First-principles data

hexagonal RhCo₆Pd (#187) | DFT-PBEsol | volume 11.4 Å3/atom
antifluorite potassium sulphide, holes in the valence band | HSE06+SOC (remark: The holes are so heavy that they may hop rather than move in bands, which the calculation assumes) | Seebeck coefficient α for a doping density of 1e+18/cm³ at 600 K 947 μV/K | Seebeck coefficient α for a doping density of 1e+19/cm³ at 600 K 749 μV/K | Seebeck coefficient α for a doping density of 1e+20/cm³ at 600 K 550 μV/K | Seebeck coefficient α for a doping density of 1e+21/cm³ at 600 K 352 μV/K
cubic Hf₇AlN₂ (#225), in the unit cell of Ti₇AlN₂ | DFT-PBEsol | average DOS within approximately ±0.2 eV of the Fermi level 0.679 states/eV per atom | Hill-averaged shear modulus G_H 136.3 GPa | VRH Young's modulus 362.1 GPa | second-order elastic constant C11 597.8 GPa | second-order elastic constant C12 229.2 GPa | second-order elastic constant C44 111.2 GPa
orthorhombic Cs₃OCl (#62) | r2SCAN+rVV10 | m_e* 0.39 mₑ
orthorhombic SrCa₂IrO₅ (#71) | DFT-r2SCAN | single-crystal elastic constant C11 374 GPa | single-crystal elastic constant C12 43.5 GPa | single-crystal elastic constant C13 68.4 GPa | single-crystal elastic constant C22 234 GPa | single-crystal elastic constant C23 86.4 GPa | single-crystal elastic constant C33 264 GPa
zinc-blende quicklime | OFR2 | volume 17.5 Å3/atom; vs measured: CaO (Fm-3m): volume = 13.94 Å³/atom (298 K, diffraction)
hexagonal Cu₂Au₃Zn₃ (#189) | DFT-r2SCAN | interband ε_2 at 3 eV 8.9 | interband ε_2 at 5 eV 5.5
triclinic copper fluorosilicate (#2) | DFT-r2SCAN | volume 10.9 Å3/atom
tetragonal Hf₃Ru₂Ni (#123) | DFT-PBEsol | volume 16.2 Å3/atom
rhombohedral Na₄Pu₃VS₈ (#166) | DFT-r2SCAN | N(E_F) with SOC 0.74 per eV per atom
Fddd Ag2SO4(001) on R-3m YOF(0001) | r2SCAN+rVV10 | work of separation 0.54 J m⁻² | shortest distance across the interface 2.28 Å | interface dipole 0.41 eV
tetragonal CrSiSe₂F (#123) | DFT-r2SCAN | bulk modulus K 77 GPa
orthorhombic strontium stannate (#63), F replacing O (F_{O}), growth environment most conducive to this defect, lattice site 4c (0, 0.93, 0.25) | r2SCAN with HSE06 band edges (remark: further charges may be stable) | energy of defect formation with the Fermi level at the gap centre -0.19 eV
trigonal KTlS (#156) | DFT-PBEsol | second-order elastic constant C13 12.59 GPa | second-order elastic constant C33 27.84 GPa | second-order elastic constant C44 9.11 GPa | Poisson's ratio (Hill) 0.294 | polycrystalline longitudinal sound velocity 2.444 km s⁻¹ | aggregate shear-wave velocity V_S 1.321 km s⁻¹
orthorhombic yttrium oxyfluoride (#62), Pm replacing Y (Pm_{Y}), under the most favorable growth conditions for the defect | r2SCAN with HSE06 band edges (remark: further charges may be stable) | energy of defect formation with the Fermi level at the gap centre 0.14 eV
triclinic K₈(H₆TeO₆)(P₈O₂₄)·2H₂O (#2) | DFT-r2SCAN | single-crystal elastic constant C24 0.1 GPa | single-crystal elastic constant C25 0.1 GPa | single-crystal elastic constant C26 5.3 GPa | single-crystal elastic constant C34 -4.9 GPa | single-crystal elastic constant C35 -2.8 GPa | single-crystal elastic constant C36 -1.2 GPa
Ni3Sn-type Mn₃Sn, at a pressure of 2 GPa | SevenNet-l3i5 (machine-learned potential) | bulk modulus K 120 GPa; vs measured: Mn3Sn (hexagonal kagome, antiferromagnetic, P63/mmc) at ambient pressure: bulk modulus = 64.5 GPa (single crystal, 300 K, resonant ultrasound spectroscopy)
orthorhombic Mg₂(BO₃)F (#62), (111) surface plane, top layer Mg, then OF | DFT-r2SCAN | surface energy γ 1.17 J m⁻²
AcOsAl4Si2 (P4/mmm) | DFT-r2SCAN | average Ac Bader charge 1.60 e | average Os Bader charge -5.00 e | average Al Bader charge 1.78 e | average Si Bader charge -1.86 e
monoclinic DyTiO₃Cl (#12) | DFT-r2SCAN | density-of-states mass of conduction electrons 8.2 mₑ | effective conduction band density of states (300 K) 5.8e+20 cm⁻³ | energy separation between the two lowest conduction bands 0.25 eV
Sr5BiP2 (I4/mcm) | r2SCAN+rVV10 | single-crystal elastic constant C11 75.2 GPa | single-crystal elastic constant C12 22.9 GPa | single-crystal elastic constant C13 17.9 GPa | single-crystal elastic constant C33 63.4 GPa | single-crystal elastic constant C44 26.0 GPa | single-crystal elastic constant C66 34.3 GPa
triclinic AgBi₃S₆ (#2) | DFT-r2SCAN | a-axis length 4.219 Å | unit-cell parameter b 6.952 Å | length of lattice vector c 8.782 Å | density 6.210 g/cm^3 | mean nearest-neighbour (NN) spacing 2.581 Å | minimum first-shell distance around S 2.402 Å
tetragonal BaCa₂Ag₃ (#123) | DFT-r2SCAN | free-carrier plasma energy without interband screening 4.34 eV | smallest eigenvalue of the unscreened plasma frequency tensor 4.28 eV | lowest plasmon frequency 7.01 eV | quasi-static Q_LSPR (−ε_1/ε_2) at 633 nm 0.06 | solar absorptance at zero transmittance 37 % | VLT (10 nm film) 36 %
BiBO3 (Pna21) | r2SCAN shifted to the HSE06 gap+SOC | photon energy at which the direct absorption coefficient reaches 1 μm⁻¹ 3.86 eV | calculated excess of the optical onset over the energy gap 0.04 eV | photon energy at which the direct absorption coefficient reaches 10 μm⁻¹ 4.17 eV | direct contribution to the absorption coefficient at 589 nm 0.00 per μm | ideal solar conversion efficiency of a 0.5 micron thick PV cell without phonon-assisted absorption 0.1 %